First-principles data

Calculations on Sb on Si's site next to interstitial H in diamond cubic Si [Fd-3m] with r2SCAN yield a transition level ε(2+/0) measured from the VBM of -0.15 eV.
With HSE06, we obtain for neutral antisite Au on the Pt sublattice (Au_Pt) (site 2 of 3) in Mg-Pt-Au compound Mg₂Pt₅Au [Pbam] (32-atom cell, from the pure elements) (remark: doubtful: it includes the strain energy of another functional's geometry) a formation energy E_f of 0.24 eV.
With r2SCAN, we obtain for TiNi₄P₂ (titanium nickel phosphide) [P4₂/mnm] an imaginary dielectric function ε_2 (interband only) at 0.5 eV of 74, an imaginary dielectric function ε_2 (interband only) at 0.75 eV of 65, an imaginary dielectric function ε_2 (interband only) at 1 eV of 36, an imaginary dielectric function ε_2 (interband only) at 1.25 eV of 28, an imaginary dielectric function ε_2 (interband only) at 1.5 eV of 22 and an imaginary dielectric function ε_2 (interband only) at 2 eV of 16.
Calculations on electrons in ScAl7N8 [Cm] with HSE06 + spin-orbit coupling yield a S at carrier concentration 1e+18 cm⁻³ and T = 900 K of -503 μV/K, a S at carrier concentration 1e+19 cm⁻³ and T = 900 K of -309 μV/K, a S at carrier concentration 1e+20 cm⁻³ and T = 900 K of -153 μV/K and a S at carrier concentration 1e+21 cm⁻³ and T = 900 K of -101 μV/K.
With PBEsol, we obtain for InGa₂PAs₂ [Imm2] a softest optical mode frequency at q = 0 (negative if unstable) of 58.56 cm-1, a directionally averaged lattice thermal conductivity κ_L at 300 K of 22.19 W/(m K) and a mean κ_lat of the monoisotopic crystal at T = 300 K of 22.41 W/(m K).
With r2SCAN, we obtain for Na₂Y₂SnS₆ (sodium yttrium tin sulfide) [C2/m] an electron band mass of 0.73 m_e.
With r2SCAN, we obtain for the Mg-Ag compound MgAg₆ [R3̄m] a V/N of 17.5 Å3/atom.
With vdW-DF2, we obtain for α-ThC2 [C2/c] a V/N of 16.9 Å3/atom. Experimentally, it has a volume of 14.69 Å³/atom (diffraction).
Calculations on TiNbSn₂As₂ (titanium niobium tin arsenide) [P4mm] with LAK yield a D(E) averaged from about 0.2 eV below to about 0.2 eV above E_F of 0.281 states/eV per atom.
Calculations on C6H15NO8 [P21] with r²SCAN+rVV10 yield a V/N of 7.9 Å3/atom.
With r2SCAN, we obtain for KAgZrS₃ (potassium silver zirconium sulfide) [P2₁/m] a V/N of 23.8 Å3/atom.
Calculations on V12CoGe3 [Pmmm] with r2SCAN yield a largest local spin moment inside an integration sphere of 0.88 Bohr magnetons.